Calculated properties

Within vdW-DF2, Ni3Ti3GeSi2 (#189) is found to have a theoretical band gap of 0.00 eV.
P2Se (#12) was studied in HSE06, where its theoretical band gap equals 1.08 eV.
Within GFN1-xTB (tight binding), tetragonal HgCu2I4 is found to have a theoretical band gap of 2.87 eV. When HgCu2I4 (I-42m) is measured, the band gap is 1.96 eV (film, optical measurement).
Within PBEsol, NbFr2OF5 (#107) (-4.5% axial strain in the [100] direction) is found to have a theoretical band gap of 4.53 eV.